Measured properties

## Mn2O3 (R-3, hexagonal axes, Z = 48, diffraction)
Lab-measured results
volume of the unit cell: 2370 Å³

## HO (P41212, Z = 8, diffraction)
Lab-measured results
volume of the unit cell: 131.9 Å³